Compound & Space group & System & measured & Method & Cell volume per atom [Å³ per atom] \\
\hline
orthorhombic BaNi2Zn3 & Cmcm & - & - & r2SCAN meta-GGA & 18 \\
monoclinic N3Sr4Zn & C2/m & non-spin-polarized & - & r2SCAN meta-GGA & 23 \\
triclinic Ti5W & P-1 & - & - & SevenNet-l3i5 (machine-learned potential) & 17 \\
BaSr4Sc & Amm2 & - & - & r2SCAN meta-GGA & 50 \\
tetragonal Hg8S3Se4Te & P4/mmm & - & - & r2SCAN meta-GGA & 24 \\
rhombohedral La2MgMnO6 & R-3 & - & - & r2SCAN+U & 12 \\
MgPbSnTe3 & P3m1 & +3% uniaxial strain along [0001] & - & DFT-LDA & 29 \\
RhCu2Ga & P4/mmm & - & - & PET-MAD-S 1.6 (machine-learned potential) & 13 \\
monoclinic CoNbO4 & C2/m & - & volume = 11.76 Å³/atom (diffraction) & r2SCAN meta-GGA & 12 \\
Cd2Zn4S2TeSe3 & C2 & - & - & r2SCAN meta-GGA & 24 \\
monoclinic As3CaCuTeTh2 & C2 & - & - & r2SCAN meta-GGA & 25 \\
monoclinic CaLuMgO6W & Cm & - & - & SevenNet-0 (machine-learned potential) & 13 \\
monoclinic Ba2Cs3Se6U & C2/m & - & - & r2SCAN+rVV10 & 37 \\
orthorhombic LaNa2S4Sb & Imma & - & - & r2SCAN meta-GGA & 24 \\
Sc6NiPt3Cu6 & P-6 & - & - & r2SCAN meta-GGA & 17 \\
Ba2BiTaO6 & R-3 & - & - & CHGNet 0.3.0 (machine-learned potential) & 16 \\
tetragonal AgCo4 & I4/m & (001) plane strained biaxially by +3% & - & PET-OMat-S (machine-learned potential) & 12 \\
rhombohedral Al2Hf2N5Nb & R-3m & - & - & r2SCAN meta-GGA & 10 \\
tetragonal AgGaHg2Se4 & I-42m & - & - & r2SCAN meta-GGA & 27 \\
orthorhombic InSn3V2 & Cmmm & - & - & r2SCAN meta-GGA & 22 \\
wurtzite MgTe & P63mc & at 4 GPa & MgTe (P63mc) at ambient pressure: volume = 32.42 Å³/atom (diffraction) & sX-LDA & 29 \\
tetragonal As2EuNi2 & I4/mmm & - & - & r2SCAN meta-GGA & 17 \\
orthorhombic Ag2GeSTe2 & Cmc21 & - & - & r2SCAN meta-GGA & 28 \\
triclinic H8Mo4N2O13 & - & - & volume = 10.98 Å³/atom (295 K, diffraction) & r2SCAN+rVV10 & 11 \\